Calculated properties

r2SCAN+U run on Sr6Co5O15 (No. 5) finished: C_v(50 K) = 81 J/(mol K), C_v(100 K) = 208 J/(mol K), C_v(200 K) = 400 J/(mol K), C_v(298 K) = 504 J/(mol K), C_v(600 K) = 606 J/(mol K), C_v(1000 K) = 632 J/(mol K)
r2SCAN+rVV10 run on Na2MnGe2Se6 (No. 140) finished: C_v(50 K) = 110 J/(mol K), C_v(100 K) = 190 J/(mol K), C_v(200 K) = 245 J/(mol K), C_v(298 K) = 261 J/(mol K), C_v(600 K) = 271 J/(mol K), C_v(1000 K) = 273 J/(mol K)
r²SCAN run on BaTe2O6 (Cmcm) finished: C_v(50 K) = 41.4 J/(mol K), C_v(100 K) = 83.7 J/(mol K), C_v(200 K) = 141.3 J/(mol K), C_v(298 K) = 173.7 J/(mol K), C_v(600 K) = 207.9 J/(mol K), C_v(1000 K) = 218.7 J/(mol K)
r²SCAN run on Sr2NF (No. 166) finished: C_v(50 K) = 25.2 J/(mol K), C_v(100 K) = 58.0 J/(mol K), C_v(200 K) = 83.2 J/(mol K), C_v(298 K) = 91.2 J/(mol K), C_v(600 K) = 97.6 J/(mol K), C_v(1000 K) = 98.8 J/(mol K)
r2SCAN+rVV10 run on Au3TaTe4 (No. 215) finished: C_v(50 K) = 103.2 J/(mol K), C_v(100 K) = 160.0 J/(mol K), C_v(200 K) = 188.0 J/(mol K), C_v(298 K) = 194.4 J/(mol K), C_v(600 K) = 198.4 J/(mol K), C_v(1000 K) = 199.2 J/(mol K)
r²SCAN run on YSc3S6 (No. 11) finished: C_v(50 K) = 38 J/(mol K), C_v(100 K) = 120 J/(mol K), C_v(200 K) = 200 J/(mol K), C_v(298 K) = 225 J/(mol K), C_v(600 K) = 243 J/(mol K), C_v(1000 K) = 247 J/(mol K)
r²SCAN run on brannerite-type ZnV2O6 finished: C_v(50 K) = 26.1 J/(mol K), C_v(100 K) = 69.3 J/(mol K), C_v(200 K) = 130.5 J/(mol K), C_v(298 K) = 163.8 J/(mol K), C_v(600 K) = 203.4 J/(mol K), C_v(1000 K) = 216.0 J/(mol K)
r²SCAN run on B8O (No. 6) finished: C_v(50 K) = 0.9 J/(mol K), C_v(100 K) = 9.0 J/(mol K), C_v(200 K) = 47.7 J/(mol K), C_v(298 K) = 92.7 J/(mol K), C_v(600 K) = 171.9 J/(mol K), C_v(1000 K) = 202.5 J/(mol K)
r²SCAN run on Y2TeO6 (No. 14) finished: C_v(50 K) = 25.2 J/(mol K), C_v(100 K) = 68.4 J/(mol K), C_v(200 K) = 133.2 J/(mol K), C_v(298 K) = 169.2 J/(mol K), C_v(600 K) = 207.0 J/(mol K), C_v(1000 K) = 217.8 J/(mol K)
r2SCAN+rVV10 run on Cu2InAlTe4 (No. 121) finished: C_v(50 K) = 82.4 J/(mol K), C_v(100 K) = 142.4 J/(mol K), C_v(200 K) = 180.0 J/(mol K), C_v(298 K) = 190.4 J/(mol K), C_v(600 K) = 196.8 J/(mol K), C_v(1000 K) = 198.4 J/(mol K)
r²SCAN run on BaCaN4 (No. 5) finished: C_v(50 K) = 25.8 J/(mol K), C_v(100 K) = 64.8 J/(mol K), C_v(200 K) = 105.6 J/(mol K), C_v(298 K) = 120.0 J/(mol K), C_v(600 K) = 136.2 J/(mol K), C_v(1000 K) = 143.4 J/(mol K)
r2SCAN+U run on VO(SeO3) (No. 14) finished: C_v(50 K) = 17.4 J/(mol K), C_v(100 K) = 45.6 J/(mol K), C_v(200 K) = 86.4 J/(mol K), C_v(298 K) = 109.2 J/(mol K), C_v(600 K) = 135.6 J/(mol K), C_v(1000 K) = 144.0 J/(mol K)
r2SCAN+rVV10 run on BaMg5Sb4 (No. 164) finished: C_v(50 K) = 94 J/(mol K), C_v(100 K) = 172 J/(mol K), C_v(200 K) = 223 J/(mol K), C_v(298 K) = 237 J/(mol K), C_v(600 K) = 246 J/(mol K), C_v(1000 K) = 248 J/(mol K)
r2SCAN+rVV10 run on Sr3TaP3O (No. 62) finished: C_v(50 K) = 55.2 J/(mol K), C_v(100 K) = 112.8 J/(mol K), C_v(200 K) = 160.8 J/(mol K), C_v(298 K) = 178.4 J/(mol K), C_v(600 K) = 193.6 J/(mol K), C_v(1000 K) = 197.6 J/(mol K)
r²SCAN run on Y2ZnRhO6 (No. 14) finished: C_v(50 K) = 28 J/(mol K), C_v(100 K) = 83 J/(mol K), C_v(200 K) = 160 J/(mol K), C_v(298 K) = 199 J/(mol K), C_v(600 K) = 235 J/(mol K), C_v(1000 K) = 244 J/(mol K)
r²SCAN run on Ge (P43212) finished: C_v(50 K) = 7.0 J/(mol K), C_v(100 K) = 15.1 J/(mol K), C_v(200 K) = 21.5 J/(mol K), C_v(298 K) = 23.3 J/(mol K), C_v(600 K) = 24.5 J/(mol K), C_v(1000 K) = 24.8 J/(mol K) [observed: Ge (Fd-3m): heat capacity 23.22 J/(mol K) (298.15 K, evaluated compilation)]
r2SCAN+rVV10 run on Mg3CdTe4 (No. 215) finished: C_v(50 K) = 82.4 J/(mol K), C_v(100 K) = 136.8 J/(mol K), C_v(200 K) = 177.6 J/(mol K), C_v(298 K) = 188.8 J/(mol K), C_v(600 K) = 196.8 J/(mol K), C_v(1000 K) = 198.4 J/(mol K)
r²SCAN run on NaErO2 (No. 166) finished: C_v(50 K) = 14.4 J/(mol K), C_v(100 K) = 38.8 J/(mol K), C_v(200 K) = 70.8 J/(mol K), C_v(298 K) = 84.0 J/(mol K), C_v(600 K) = 95.2 J/(mol K), C_v(1000 K) = 98.0 J/(mol K)
r2SCAN+U run on Co2FeF6 (No. 136) finished: C_v(50 K) = 32.4 J/(mol K), C_v(100 K) = 91.8 J/(mol K), C_v(200 K) = 163.8 J/(mol K), C_v(298 K) = 192.6 J/(mol K), C_v(600 K) = 215.1 J/(mol K), C_v(1000 K) = 221.4 J/(mol K)
r²SCAN run on BiPtSe (P213) finished: C_v(50 K) = 35.1 J/(mol K), C_v(100 K) = 59.4 J/(mol K), C_v(200 K) = 70.2 J/(mol K), C_v(298 K) = 72.9 J/(mol K), C_v(600 K) = 74.4 J/(mol K), C_v(1000 K) = 74.7 J/(mol K)
r2SCAN+rVV10 run on ScInS3 (No. 11) finished: C_v(50 K) = 31.5 J/(mol K), C_v(100 K) = 66.0 J/(mol K), C_v(200 K) = 101.5 J/(mol K), C_v(298 K) = 113.0 J/(mol K), C_v(600 K) = 121.5 J/(mol K), C_v(1000 K) = 123.5 J/(mol K)
r2SCAN+rVV10 run on GeTeSe (No. 12) finished: C_v(50 K) = 34.2 J/(mol K), C_v(100 K) = 54.6 J/(mol K), C_v(200 K) = 68.1 J/(mol K), C_v(298 K) = 71.7 J/(mol K), C_v(600 K) = 74.1 J/(mol K), C_v(1000 K) = 74.4 J/(mol K)
r²SCAN run on half-Heusler GdPtSb finished: C_v(50 K) = 34.8 J/(mol K), C_v(100 K) = 59.7 J/(mol K), C_v(200 K) = 70.5 J/(mol K), C_v(298 K) = 72.9 J/(mol K), C_v(600 K) = 74.4 J/(mol K), C_v(1000 K) = 74.7 J/(mol K)
r2SCAN+rVV10 run on Li(NH3)I (Cmc21) finished: C_v(50 K) = 36.6 J/(mol K), C_v(100 K) = 57.6 J/(mol K), C_v(200 K) = 78.6 J/(mol K), C_v(298 K) = 89.4 J/(mol K), C_v(600 K) = 106.2 J/(mol K), C_v(1000 K) = 120.0 J/(mol K)
r²SCAN run on Zr6FeGa2 (No. 189) finished: C_v(50 K) = 74.7 J/(mol K), C_v(100 K) = 158.4 J/(mol K), C_v(200 K) = 204.3 J/(mol K), C_v(298 K) = 215.1 J/(mol K), C_v(600 K) = 222.3 J/(mol K), C_v(1000 K) = 223.2 J/(mol K)
r²SCAN run on Ag6IrF12 (No. 148) finished: C_v(50 K) = 158 J/(mol K), C_v(100 K) = 283 J/(mol K), C_v(200 K) = 391 J/(mol K), C_v(298 K) = 429 J/(mol K), C_v(600 K) = 462 J/(mol K), C_v(1000 K) = 469 J/(mol K)
r²SCAN run on NiZr6Cl15 (No. 229) finished: C_v(50 K) = 152 J/(mol K), C_v(100 K) = 332 J/(mol K), C_v(200 K) = 471 J/(mol K), C_v(298 K) = 510 J/(mol K), C_v(600 K) = 539 J/(mol K), C_v(1000 K) = 546 J/(mol K)
r²SCAN run on NaAlW2O8 (C2/c) finished: C_v(50 K) = 46 J/(mol K), C_v(100 K) = 103 J/(mol K), C_v(200 K) = 178 J/(mol K), C_v(298 K) = 217 J/(mol K), C_v(600 K) = 269 J/(mol K), C_v(1000 K) = 287 J/(mol K)
r²SCAN run on Zr2Sb (No. 139) finished: C_v(50 K) = 23.4 J/(mol K), C_v(100 K) = 51.3 J/(mol K), C_v(200 K) = 67.5 J/(mol K), C_v(298 K) = 71.4 J/(mol K), C_v(600 K) = 73.8 J/(mol K), C_v(1000 K) = 74.4 J/(mol K)
r²SCAN run on D019 Ti3In finished: C_v(50 K) = 20.4 J/(mol K), C_v(100 K) = 58.0 J/(mol K), C_v(200 K) = 86.0 J/(mol K), C_v(298 K) = 93.2 J/(mol K), C_v(600 K) = 98.0 J/(mol K), C_v(1000 K) = 99.2 J/(mol K)
r2SCAN+U run on Mg2MnO4 (Cmmm) finished: C_v(50 K) = 5.6 J/(mol K), C_v(100 K) = 28.7 J/(mol K), C_v(200 K) = 88.2 J/(mol K), C_v(298 K) = 123.9 J/(mol K), C_v(600 K) = 158.9 J/(mol K), C_v(1000 K) = 168.7 J/(mol K)
r²SCAN run on monoclinic PrAl3(BO3)4 finished: C_v(50 K) = 22 J/(mol K), C_v(100 K) = 82 J/(mol K), C_v(200 K) = 208 J/(mol K), C_v(298 K) = 292 J/(mol K), C_v(600 K) = 414 J/(mol K), C_v(1000 K) = 462 J/(mol K)